Simulation summary

Within PBEsol, the (001) surface of B33 ZrNi (Cmcm) (10.0 Å film) is found to have a near-Fermi-level density of states (DOS, window half-width ≈ 0.2 eV) of 0.855 states/eV per atom. Within PBE, FeCoB (Fmmm, orthorhombic) (under biaxial strain of +1.6% in the (100) plane) is found to have a near-Fermi-level density of states (DOS, window half-width ≈ 0.2 eV) of 0.689 states/eV per atom, a near-EF spin polarization of -23.74 % and a largest single-site spin moment (m_max) of 2.024 μB. beta′-AuZn (under biaxial strain of -0.8% in the (001) plane) was studied in LDA, where its near-Fermi-level density of states (DOS, window half-width ≈ 0.2 eV) equals 0.231 states/eV per atom and its average Fermi velocity equals 14.87 10⁵ m/s. PtCu3 (Pm-3m) (-1.2% uniaxial strain along [001]) was studied in LDA, where its near-Fermi-level density of states (DOS, window half-width ≈ 0.2 eV) equals 0.456 states/eV per atom, its average Fermi velocity equals 5.059 10⁵ m/s and its energy relative to the unstrained structure equals 0.822 meV/atom. A sheet of 2H-niobium disulfide (3L) was studied in PBE+D3(BJ), where its near-Fermi-level density of states (DOS, window half-width ≈ 0.2 eV) equals 0.849 states/eV per atom. LaAl2As2 (P-3m1, trigonal) was studied in WC, where its near-Fermi-level density of states (DOS, window half-width ≈ 0.2 eV) equals 0.610 states/eV per atom. Within PBEsol, B2 YZn (Pm-3m) is found to have a near-Fermi-level density of states (DOS, window half-width ≈ 0.2 eV) of 1.160 states/eV per atom, an average Fermi velocity of 2.868 10⁵ m/s, an unscreened plasma energy averaged over polarisation directions of 4.146 eV and a directionally averaged resistivity–mean free path product of 10.07 10⁻¹⁶ Ω m². rock-salt TiN (Fm-3m) was studied in PBEsol, where its near-Fermi-level density of states (DOS, window half-width ≈ 0.2 eV) equals 0.404 states/eV per atom, its average Fermi velocity equals 7.307 10⁵ m/s, its unscreened plasma energy averaged over polarisation directions equals 7.900 eV and its directionally averaged resistivity–mean free path product equals 5.992 10⁻¹⁶ Ω m². When it is measured, the plasma energy is 7 eV. hafnium silicon telluride (P4/nmm, tetragonal) was studied in PBEsol, where its near-Fermi-level density of states (DOS, window half-width ≈ 0.2 eV) equals 0.201 states/eV per atom. Ti2AlN (P63/mmc, hexagonal) was studied in WC, where its near-Fermi-level density of states (DOS, window half-width ≈ 0.2 eV) equals 0.461 states/eV per atom. CoAl3 (P4/mmm) was studied in rSCAN, where its near-Fermi-level density of states (DOS, window half-width ≈ 0.2 eV) equals 0.398 states/eV per atom and its average Fermi velocity equals 6.257 10⁵ m/s. Within PBEsol, dibarium nitride (R-3m, rhombohedral) (at 2 GPa) is found to have a near-Fermi-level density of states (DOS, window half-width ≈ 0.2 eV) of 0.691 states/eV per atom, an average Fermi velocity of 2.892 10⁵ m/s, an unscreened plasma energy averaged over polarisation directions of 2.494 eV, a basal-plane Drude plasma energy ħω_p of 2.860 eV, a c-axis Drude plasma frequency of 1.517 eV and a directionally averaged resistivity–mean free path product of 24.10 10⁻¹⁶ Ω m². Within PBEsol, γ-CuTi-type ZrAg is found to have a near-Fermi-level density of states (DOS, window half-width ≈ 0.2 eV) of 0.555 states/eV per atom, an average Fermi velocity of 5.032 10⁵ m/s, a Voigt–Reuss–Hill shear modulus of 53.40 GPa, a Hill-averaged Young's modulus of 139.7 GPa, an elastic stiffness coefficient c11 of 163.0 GPa and an elastic stiffness coefficient c12 of 101.0 GPa. Within PBE, L12 Pt3Sn (Pm-3m) is found to have a near-Fermi-level density of states (DOS, window half-width ≈ 0.2 eV) of 0.299 states/eV per atom and an average Fermi velocity of 2.960 10⁵ m/s. Within PBEsol, C15 LaRh2 (remark: doubtful) is found to have a near-Fermi-level density of states (DOS, window half-width ≈ 0.2 eV) of 0.485 states/eV per atom. Within optB88-vdW, TiWRuAl (F-43m) is found to have a near-Fermi-level density of states (DOS, window half-width ≈ 0.2 eV) of 1.153 states/eV per atom and an average Fermi velocity of 3.288 10⁵ m/s. D022 tantalum trialuminide (I4/mmm, tetragonal) (at 9 GPa) was studied in r2SCAN, where its near-Fermi-level density of states (DOS, window half-width ≈ 0.2 eV) equals 0.122 states/eV per atom. alpha-titanium was studied in r2SCAN, where its near-Fermi-level density of states (DOS, window half-width ≈ 0.2 eV) equals 0.902 states/eV per atom, its average Fermi velocity equals 3.021 10⁵ m/s, its unscreened plasma energy averaged over polarisation directions equals 3.909 eV, its basal-plane Drude plasma energy ħω_p equals 3.847 eV, its c-axis Drude plasma frequency equals 4.031 eV and its directionally averaged resistivity–mean free path product equals 12.07 10⁻¹⁶ Ω m². Measurements on it find a plasma energy of 2.52 eV (Drude fit by eye to infrared optical constants). WC-type NbN (P-6m2) was studied in PBEsol, where its near-Fermi-level density of states (DOS, window half-width ≈ 0.2 eV) equals 0.118 states/eV per atom, its unscreened plasma energy averaged over polarisation directions equals 1.653 eV, its basal-plane Drude plasma energy ħω_p equals 1.764 eV, its directionally averaged resistivity–mean free path product equals 57.04 10⁻¹⁶ Ω m², its in-plane ρ0 × λ (⊥ c) equals 51.01 10⁻¹⁶ Ω m² and its (ρλ)_c equals 74.72 10⁻¹⁶ Ω m². Experiment gives NbN (Fm-3m) a plasma energy of 7.17 eV (film, 295 K, Drude-Lorentz fit to published optical spectra) and a plasma energy of 9.15 eV (film, Drude-Lorentz fit to a published dielectric function). Within optB88-vdW, a sheet of ordered In0.5Ga0.5O (double layer, interlayer rotation 180°, O at the In top site) (remark: doubtful) is found to have a near-Fermi-level density of states (DOS, window half-width ≈ 0.2 eV) of 0.159 states/eV per atom. Within PBE, Ti2CN (P4/mmm, tetragonal) is found to have a near-Fermi-level density of states (DOS, window half-width ≈ 0.2 eV) of 0.308 states/eV per atom and an average Fermi velocity of 6.090 10⁵ m/s. LiMgPdSb (F-43m, cubic) was studied in r2SCAN, where its near-Fermi-level density of states (DOS, window half-width ≈ 0.2 eV) equals 0.098 states/eV per atom. Within LDA, the (0001) surface of delta-Pd2Al3 (P-3m1) (15.7 Å film) is found to have a near-Fermi-level density of states (DOS, window half-width ≈ 0.2 eV) of 0.238 states/eV per atom. HfTiSi (R3m, rhombohedral) was studied in PBEsol, where its near-Fermi-level density of states (DOS, window half-width ≈ 0.2 eV) equals 0.433 states/eV per atom and its average Fermi velocity equals 2.495 10⁵ m/s.